DFT results

TaTi2C2N (space group P3m1) by r2SCAN meta-GGA => calculated band gap 0.00 eV
cubic NiAuRb2F6 (space group Fm-3m) by WC => near-Fermi-level density of states (DOS, window half-width ≈ 0.2 eV) 0.129 states/eV per atom, spin polarization near EF 99.46 %, largest atomic spin magnetic moment 1.151 Bohr magnetons
rutile SnO2, +3% biaxial strain in the (100) plane by rigid-ion Morse (force field) => volume 12.3 Å³ per atom; vs measured: unstrained SnO2 (P42/mnm): volume 11.92 Å³/atom (diffraction)
MgZr2Ni2 (space group P4/mbm) by r2SCAN meta-GGA => unscreened intraband plasma energy 3.24 eV, minimum unscreened plasma energy over polarizations 2.86 eV, energy of the lowest plasmon mode 14.97 eV, plasmonic quality factor −ε1/ε2 at 633 nm 0.04, solar absorptance of an opaque sample 41 %, visible light transmission (VLT) through a 10 nm film 24 %
RbYS2(10-11)/Si(100) by r2SCAN+rVV10 => work of separation W_sep 0.991 J/m², shortest distance across the interface 2.21 Å, interface dipole -2.32 eV
rhombohedral PtRaBr6 (space group R-3m) by r2SCAN meta-GGA => ΔHf -1.28 eV/atom
orthorhombic FeOF (space group Pnma) by r2SCAN+U => G 39 GPa, Young's modulus of elasticity 103 GPa
orthorhombic Ta2CaBaO7 (space group Immm), hole transport by HSE06 + spin-orbit coupling => thermopower at 600 K for a doping level of 1e+18 cm⁻³ 696 uV/K, thermopower at 600 K for a doping level of 1e+19 cm⁻³ 498 uV/K, thermopower at 600 K for a doping level of 1e+20 cm⁻³ 299 uV/K, thermopower at 600 K for a doping level of 1e+21 cm⁻³ 100 uV/K
triclinic V2MgO2F6 (space group P1) by r2SCAN+U and HSE06 => wavenumber of the highest-lying longitudinal polar phonon 963 cm^-1
TiAl3(112)/GaPO4(10-10) by r2SCAN+rVV10 (remark: this method failed a lab check: work of separation) => work of separation W_sep 1.16 J/m²
tetragonal In3Sc2Sr (space group P4/mmm) by r2SCAN meta-GGA => DOS at EF 0.65 per eV per atom
tetragonal ZnNiYGe2 (space group I-4m2) by r2SCAN meta-GGA => absolute value of the nuclear quadrupole coupling constant of germanium 30.8 MHz, maximum germanium nuclear quadrupole resonance (NQR) frequency 5.02 MHz
monoclinic ordered BeSnAs0.5P1.5 (space group C2) by r2SCAN + spin-orbit coupling (remark: The undoped crystal's own electrons and holes change the coefficient by 10 μV/K or more up to 10¹⁸ per cm³ at 900 K, and the second set's often at heavier doping and lower temperature too. Those values hang on the gap, and on giving electrons and holes the same relaxation time. r2SCAN usually makes a gap too narrow. HSE06 gives these bands a gap of 1.44 eV) => thermoelectric power of the undoped crystal at 600 K with density-of-states scattering 262 uV/K, thermoelectric power of the undoped crystal at 900 K with density-of-states scattering 117 uV/K
Ba2Pt6AlP (space group R-3m), (11-20) surface, 9.8 Å film by HSE06 hybrid DFT => vacuum work function 4.17 eV
tetragonal InZr2Sc (space group P4/mmm) by r2SCAN+rVV10 => ΔHf -0.30 eV/atom
rhombohedral B3GaAlSb5 (space group R3m) by DFT (PBEsol) => ΔHf 0.35 eV/atom